Calculated properties

Formula & Symmetry & Case & Method & Remark & Theoretical VBM–CBM gap [eV] & observed \\
\hline
MgCa$_2$Si$_2$O$_7$ & P2$_1$/c & - & HSE06 & - & 6.51 & MgCa2Si2O7 (P-421m): optical gap 7.0 eV (roughly, between 10 K and room temperature, from the excitation spectra of Eu²⁺) \\
NiB & Cmcm & +3% shear strain between [010] and [100] & SCAN & - & 0.00 & unstrained NiB (Cmcm): band gap 0 eV (metallic, no gap) \\
IrRe$_3$ & P6$_3$/mmc & - & r2SCAN & - & 0.00 & - \\
Na2Hf2SnTe6 & C2/m & - & r²SCAN+rVV10 & - & 1.02 & - \\
PtCo3Ni & R3m & -0.75% uniaxial strain along [010] & HSE06 & - & 0.00 & - \\
CaCN$_2$ & R$\bar{3}$m & - & r2SCAN & - & 3.99 & - \\
AlIn$_3$As$_2$P$_2$ & Pmm2 & - & HISS & - & 1.85 & - \\
YRbSe$_2$ & R3m & in the unit cell of KYSe$_2$ & PBEsol & - & 1.88 & - \\
ScYTeS & R3m & - & HSE06 & - & 0.00 & - \\
AuMgNaTe$_2$ & P2/c & - & HSE06 & - & 1.83 & - \\
ordered Ga$_{0.625}$Al$_{0.375}$Sb & Amm2 & - & TPSS & - & 0.62 & - \\
Ruddlesden–Popper Ti$_3$La$_2$K$_2$O$_{10}$ & - & - & HSE06 & - & 3.58 & band gap 3.4 eV \\
Nb$_3$CuO$_8$ & Ibam & - & HSE06 & - & 1.95 & Nb3CuO8 (P21/c): band gap 1.27 eV (powder, optical absorption edge) \\
BiKCl$_6$ & P1 & - & HSE06 & - & 3.06 & - \\
UThCs$_2$S$_6$ & Fm$\bar{3}$m & - & HSE06 & - & 1.55 & - \\
chalcopyrite AgGaSe2 & I-42d & - & optB88-vdW & - & 0.11 & band gap 1.76 eV (single crystal, 295 K, optical absorption edge) \\
AuAg6 & R-3m & at 5 GPa & r²SCAN+D3(BJ) & - & 0.00 & - \\
Tl2Cd2UO6 & C2/m & - & HSE06 & - & 2.73 & - \\
AgPdK$_5$O$_2$ & P4/mmm & +2% [001] uniaxial strain & M06-2X & doubtful & 2.94 & - \\
Al$_3$Cu$_2$Pt$_3$Ir & Pmm2 & - & HSE06 & - & 0.00 & - \\
AlGa$_3$N$_3$P & R3m & +2% biaxial strain in (0001), no Poisson relaxation & r²SCAN+SOC & - & 0.49 & - \\
CoSi & P2$_1$/c & without spin polarization & r2SCAN & - & 0.00 & - \\
AlNi$_7$Ca$_2$P$_3$ & I$\bar{4}$m2 & - & r2SCAN & - & 0.00 & - \\
Pm$_2$LaCs$_3$Te$_6$ & C2/m & - & HSE06 & 4f levels left out & 1.99 & - \\